Simulation summary

hexagonal NbGaSi₂N₄ [P-6m2]
functional: DFT-r2SCAN
largest local moment: 0.07 μB
magnetisation μ_0M: 0.02 T
magnitude of the spin polarisation P at the Fermi energy: 15 %

rhombohedral RuCo₃Y₂ [R-3m]
functional: DFT-r2SCAN
largest local moment: 1.68 μB
magnetisation μ_0M: 0.53 T
magnitude of the spin polarisation P at the Fermi energy: 34 %

Li2CuCo2O6 [C2/m]
functional: r²SCAN+U
largest local moment: 1.09 μB
magnetisation μ_0M: 0.00 T
energy change from FM to the most stable non-FM ordering: -8 meV per magnetic atom

rhombohedral SnCrO₂ [R-3m]
functional: DFT-r2SCAN
remark: the magnetic order is undecided
largest local moment: 2.48 μB
magnetisation μ_0M: 0.65 T
magnitude of the spin polarisation P at the Fermi energy: 3 %
energy change from FM to the most stable non-FM ordering: 0.0 meV per magnetic atom

MnPdPt [P4/mmm]
functional: DFT-r2SCAN
largest local moment: 4.15 μB
magnetisation μ_0M: 0.00 T
magnitude of the spin polarisation P at the Fermi energy: 0.00 %
energy change from FM to the most stable non-FM ordering: -124 meV per magnetic atom

Ag2CrV3S8 [R3m]
functional: r²SCAN+rVV10
largest local moment: 2.78 μB
magnetisation μ_0M: 0.32 T
magnitude of the spin polarisation P at the Fermi energy: 91 %
energy change from FM to the most stable non-FM ordering: 29.2 meV per magnetic atom

monoclinic Ag₄Ga₃RuS₈O₃₂ [C2/m]
functional: r²SCANh
remark: the magnetic order is undecided
largest local moment: 0.65 μB
magnetisation μ_0M: 0.02 T

tetragonal Al₅NiCo₂Fe₂ [P4/mmm]
functional: DFT-r2SCAN
largest local moment: 2.14 μB
magnetisation μ_0M: 0.00 T
magnitude of the spin polarisation P at the Fermi energy: 0.00 %

monoclinic Cr₁₁Ga₂S₁₆ [C2/m]
functional: DFT-r2SCAN
remark: the magnetic order is undecided
largest local moment: 3.21 μB
magnetisation μ_0M: 0.00 T
magnitude of the spin polarisation P at the Fermi energy: 0.00 %
energy change from FM to the most stable non-FM ordering: -1 meV per magnetic atom

Sc3IrO7 [Pm]
functional: DFT-r2SCAN
largest local moment: 0.81 μB
magnetisation μ_0M: 0.00 T

orthorhombic Pd₅NiMn₂ [Cmmm]
functional: DFT-r2SCAN
largest local moment: 4.09 μB
magnetisation μ_0M: 1.06 T
magnitude of the spin polarisation P at the Fermi energy: 58 %
energy change from FM to the most stable non-FM ordering: 68 meV per magnetic atom

orthorhombic Mn₂Ta₂SiP [Pmc2₁]
functional: r²SCAN+rVV10
largest local moment: 2.29 μB
magnetisation μ_0M: 0.00 T
magnitude of the spin polarisation P at the Fermi energy: 0.00 %
energy change from FM to the most stable non-FM ordering: -42 meV per magnetic atom

tetragonal Fe₂ZnF₈ [P-4]
functional: r²SCAN+U
largest local moment: 4.07 μB
magnetisation μ_0M: 0.00 T
energy change from FM to the most stable non-FM ordering: -72 meV per magnetic atom

orthorhombic CdPt₄Th₅ [Pmmm]
functional: DFT-r2SCAN
largest local moment: 0.11 μB
magnetisation μ_0M: 0.00 T
magnitude of the spin polarisation P at the Fermi energy: 0.00 %
energy change from FM to the most stable non-FM ordering: -42 meV per magnetic atom

trigonal VTiAs₂ [P-3m1]
functional: DFT-r2SCAN
largest local moment: 1.85 μB
magnetisation μ_0M: 0.00 T
magnitude of the spin polarisation P at the Fermi energy: 0.00 %
energy change from FM to the most stable non-FM ordering: -115 meV per magnetic atom

beta-BaV₂P₄O₁₄
functional: r²SCAN+U
remark: the magnetic order is undecided
largest local moment: 1.54 μB
magnetisation μ_0M: 0.16 T
energy change from FM to the most stable non-FM ordering: 0.0 meV per magnetic atom

cubic AlCa₃O [Pm-3m]
functional: DFT-PBEsol
largest local moment: 0.15 μB
magnetisation μ_0M: 0.05 T
magnitude of the spin polarisation P at the Fermi energy: 5 %
energy change from FM to the most stable non-FM ordering: 6 meV per magnetic atom

α-dicobalt diphosphate
functional: r²SCAN+U
largest local moment: 2.65 μB
magnetisation μ_0M: 0.00 T
energy change from FM to the most stable non-FM ordering: -3 meV per magnetic atom

Ni5Cu10BN [P3m1]
functional: DFT-r2SCAN
remark: the magnetic order is undecided
largest local moment: 0.80 μB
magnetisation μ_0M: 0.20 T
magnitude of the spin polarisation P at the Fermi energy: 42 %
energy change from FM to the most stable non-FM ordering: 1 meV per magnetic atom

rhombohedral CoFeNb₂ [R-3m]
functional: DFT-r2SCAN
remark: the magnetic order is undecided
largest local moment: 2.72 μB
magnetisation μ_0M: 0.02 T
magnitude of the spin polarisation P at the Fermi energy: 4 %

hexagonal Fe₆Si₂B [P-62m]
functional: DFT-r2SCAN
largest local moment: 2.45 μB
magnetisation μ_0M: 1.61 T
magnitude of the spin polarisation P at the Fermi energy: 47 %
energy change from FM to the most stable non-FM ordering: 61 meV per magnetic atom

rhombohedral Ir₃Rb₂O₈ [R-3m]
functional: DFT-r2SCAN
remark: the magnetic order is undecided
largest local moment: 0.39 μB
magnetisation μ_0M: 0.00 T
magnitude of the spin polarisation P at the Fermi energy: 0.00 %
energy change from FM to the most stable non-FM ordering: -1 meV per magnetic atom

tetragonal Ni₄Co₂B [I4/mmm]
functional: DFT-r2SCAN
remark: the magnetic order is undecided
largest local moment: 1.97 μB
magnetisation μ_0M: 0.86 T
magnitude of the spin polarisation P at the Fermi energy: 59 %
energy change from FM to the most stable non-FM ordering: 0.0 meV per magnetic atom

L12 trinickel aluminide
functional: DFT-r2SCAN
largest local moment: 0.36 μB
magnetisation μ_0M: 0.24 T
magnitude of the spin polarisation P at the Fermi energy: 60 %
energy change from FM to the most stable non-FM ordering: 27 meV per magnetic atom
experiment: ordered moment = 0.075 μB (cubic Cu3Au type (L1_2), for Ni, magnetisation), saturation moment per atom = 0.0575 μB (L12)

Zr11VO24 [P1]
functional: r²SCAN+U
remark: the magnetic order is undecided
largest local moment: 0.76 μB
magnetisation μ_0M: 0.03 T
energy change from FM to the most stable non-FM ordering: 0.0 meV per magnetic atom

hexagonal Co₂Mn₃As₅ [P6₃/mmc]
functional: DFT-r2SCAN
largest local moment: 3.71 μB
magnitude of the spin polarisation P at the Fermi energy: 30 %
energy change from FM to the most stable non-FM ordering: 12 meV per magnetic atom

triclinic TiCrF₈ [P-1]
functional: r²SCAN+U+rVV10
remark: the magnetic order is undecided
largest local moment: 1.60 μB
magnetisation μ_0M: 0.00 T
energy change from FM to the most stable non-FM ordering: 0.0 meV per magnetic atom

orthorhombic Ni₂La₂Se₅ [Pnma]
functional: r²SCAN+rVV10
largest local moment: 1.26 μB
magnetisation μ_0M: 0.00 T

MnO2 [Pnma]
functional: r²SCAN+U
largest local moment: 2.70 μB
magnetisation μ_0M: 0.00 T
energy change from FM to the most stable non-FM ordering: -11 meV per magnetic atom
experiment: MnO2 (P42/mnm): ordered moment = 2.34 μB (for Mn)